First-principles data

r²SCAN with HSE06 band edges run on powellite (calcium molybdenum oxide), La substituting for Ca (remark: further charges may be stable) finished: zero phonon line (hole capture at charge 0) = 3.78 eV, relaxation energy (hole capture at charge 0) = 0.91 eV, mean phonon energy (hole capture at charge 0) = 85 meV, lower bound on the Huang Rhys factor (hole capture at charge 0) = 10.7, classical barrier to nonradiative capture (hole capture at charge 0) = 2.28 eV, emission peak if radiative (hole capture at charge 0) = 2.88 eV
DFT-r2SCAN run on Ge2 Rh1 Si1 Sr1 in I4mm finished: mean Bader basin volume (Sr) = 17.6 Å³, mean Bader basin volume (Rh) = 21.6 Å³, mean Bader basin volume (Ge) = 19.3 Å³, mean Bader basin volume (Si) = 19.3 Å³
DFT-r2SCAN run on La2Pd3Sn2 in C2/m finished: electrons per atom (filled shells, Sn 5s) = 1.4, band centre from the Fermi level (filled shells, Sn 5s) = -7.47 eV, electrons per atom (filled shells, Sn 5p) = 2.7, band centre from the Fermi level (filled shells, Sn 5p) = -2.49 eV
DFT-r2SCAN run on Y2CS in R-3m, (10-14) surface, ending in Y over CS finished: surface energy = 0.90 J/m²
DFT-r2SCAN run on B8 Ba4 Br3 Ga2 Na1 O18 in P4₂nm finished: hydrostatic piezoelectric coefficient = 1.8 pC/N, least principal strain coefficient in a field along the polar axis = -0.5 pC/N, largest piezoelectric shear coefficient = 3.0 pC/N, largest coupling of a shear thickness vibration = 0.5 %
DFT-r2SCAN run on C2 Cl1 Cs1 N2 Ni1 in I4/mmm finished: elastic constant (C11) = 98.5 GPa, elastic constant (C12) = 71.8 GPa, elastic constant (C13) = 9.4 GPa, elastic constant (C33) = 30.1 GPa, elastic constant (C44) = 6.1 GPa, elastic constant (C66) = 49.0 GPa
r²SCAN+U+rVV10 run on Fe1 O41 V16 in Pmm2 finished: energy above hull = 65 meV/atom, density = 3.61 g/cm³
r²SCAN+rVV10 run on tetragonal XeF₂(101) on top of tetragonal Ba₂OTe(001) finished: work of separation = 1.09 J/m², shortest distance across = 2.04 Å, interface dipole = 1.92 eV
DFT-HSE06 run on L12 TiPt3 in Pm-3m, +1% uniaxial strain along [001], other dimensions held finished: energy relative to the unstrained cell = 1.694 meV/atom, uniaxial stress, positive in tension = 3.699 GPa
DFT-r2SCAN run on Au1 F8 Rb3 in P6₃mc finished: field gradient Vzz (Rb) = -9.33 ×10²¹ V/m², field gradient's asymmetry (Rb) = 0.16, quadrupole coupling size (Rb) = 30.1 MHz, highest NQR line (Rb) = 15.1 MHz
DFT-HSE06 run on Ge1 In4 Sb2 Te1 in I-42m finished: formation energy = -0.22 eV per atom
DFT-r2SCAN run on O7 Pd3 Zn1 in P-1 finished: volume = 11.6 Å³ per atom
r²SCAN+rVV10 run on amorphous Bi₂O₃–TeO₂ (52.7 mol% Bi₂O₃, 47.3 mol% TeO₂) (remark: a learned potential made the glass) finished: density = 7.534 g/cm³, Young's modulus = 40.369 GPa, mean coordination of the cations = 4.987, mean bond length = 2.226 Å, formation energy = -1.256 eV/atom
DFT-HSE06 run on Ag3 K1 Se4 Zr1 in P-43m, uniaxial strain ∥ [110]: +0.8% finished: lowest optical phonon at the zone centre (negative if imaginary) = 39.18 cm⁻¹
PBEsol, from the optical spectrum run on chromium aluminium carbide MAX phase, wavelength: 633, thickness: 10 finished: plasma energy of the free electrons = 3.96 eV
r²SCAN+SOC run on NdMnGe in P4/nmm (remark: not the ground state) finished: density of states within about 0.4 eV of the Fermi level = 1.069 states/eV per atom, largest spin moment on one atom = 3.380 μB, largest orbital moment on one atom, in size = 0.603 μB [experimental value: ordered moment 3.17 μB (for Mn, 2 K, neutron powder diffraction)]
r²SCAN+rVV10 run on SbTeSe in C2/m finished: mean phonon frequency (Sb) = 97 cm-1, mean phonon frequency (Te) = 92 cm-1, mean phonon frequency (Se) = 125 cm-1
r²SCAN+U run on CuFeCr2O7 in P1 finished: mean Bader basin volume (Cu) = 10.1 Å³, mean Bader basin volume (Fe) = 7.8 Å³, mean Bader basin volume (Cr) = 7.5 Å³, mean Bader basin volume (O) = 13.7 Å³
DFT-r2SCAN run on ordered ScSe₀.₈S₀.₂ in Immm finished: plasma frequency = 5.21 eV, rms Fermi velocity = 5.86 ×10⁵ m/s, resistivity times mean free path = 11.2 ×10⁻¹⁶ Ω m², lowest plasma frequency = 4.77 eV, highest plasma frequency = 5.76 eV, resistivity times mean free path along best axis = 9.68 ×10⁻¹⁶ Ω m²
DFT-r2SCAN run on Li1 Mn1 S4 Zr1 in Imma finished: volume = 20.1 Å³ per atom
r²SCAN+rVV10 run on Cl5 La4 Tc1 in C2/m finished: site moments (Tc) = -0.08 μB
DFT-r2SCAN run on Ac2 Na1 O6 Ta1 in P2₁/c finished: electrons per atom (filled shells, Ac 6d) = 1.1, band centre from the valence band top (filled shells, Ac 6d) = -2.19 eV, electrons per atom (filled shells, Ac 5f) = 0.4, band centre from the valence band top (filled shells, Ac 5f) = -1.61 eV, electrons per atom (filled shells, Ta 5d) = 2.3, band centre from the valence band top (filled shells, Ta 5d) = -3.09 eV
DFT-r2SCAN run on Ba1 O6 Se1 W1 in P2₁/c finished: energy above hull = 0.0 meV/atom, cohesive energy = 5.47 eV/atom, density = 6.14 g/cm³, formation energy with spin-orbit coupling = -2.171 eV/atom
r²SCAN+U run on InAlCrF6 in C2, at 300 K finished: lattice thermal conductivity = 0.84 W/(m K), isotopically pure lattice thermal conductivity = 0.84 W/(m K), lattice thermal conductivity in 100 nm grains = 0.80 W/(m K), lattice thermal diffusivity = 0.39 mm²/s, isochoric heat capacity = 2.15 MJ/(m³ K), heat capacity weighted anharmonic linewidth percent of frequency = 7.0
r²SCAN+rVV10 run on Cs1 Li1 Sn1 Te2 in C2/m finished: nearest neighbours (Li–Te) = 2.74 Å, nearest neighbours (Sn–Te) = 2.83 Å, nearest neighbours (Cs–Te) = 3.77 Å
r²SCAN+rVV10 run on amorphous Te₆₅Sb₁₉As₉Se₇ (remark: a learned potential made the glass; this method failed its lab check; its conductivities tend to be low) finished: Allen-Feldman thermal conductivity (600 K) = 0.149 W/(m K)
DFT-r2SCAN run on Cr1 Se6 V3 in P-1, 300 K finished: lattice thermal conductivity within one 100 nm grain (a) = 1.7 W/(m K), lattice thermal conductivity within one 100 nm grain (b) = 1.6 W/(m K), lattice thermal conductivity within one 100 nm grain (c) = 1.4 W/(m K)
DD-RSH-CAM run on Al2 Ca1 O6 Si1 in Cc, antisite Al on the Si sublattice (remark: further charges may be stable) finished: transition level above valence band (0/-1) = 2.43 eV, transition level below conduction band (0/-1) = 6.28 eV
DFT-r2SCAN run on Hf1 Mo1 Si1(100) surface in Pnma, Si-terminated, with Mo beneath finished: outer atoms move out from slab middle (Si) = -0.06 Å
r²SCAN shifted to the HSE06 gap + SOC run on Au1 Li7 N2 in Cmmm finished: refractive index at 589 nm (along a) = 4.06, refractive index at 589 nm (along b) = 4.29, refractive index at 589 nm (along c) = 3.17
DFT-HSE06 run on Te5 V1, Br substituting for Te (6-fold site) in a sheet, on 1 of 30 sublattice sites (remark: doubtful) finished: work function = 4.35 eV
DFT-r2SCAN run on Zr3Pt3In2Al in Amm2 finished: states at the Fermi level per eV per atom of its element (Zr 4d) = 0.40, states at the Fermi level per eV per atom of its element (Pt 5d) = 0.10, states at the Fermi level per eV per atom of its element (In 5s) = 0.012, states at the Fermi level per eV per atom of its element (In 5p) = 0.12, states at the Fermi level per eV per atom of its element (Al 3p) = 0.089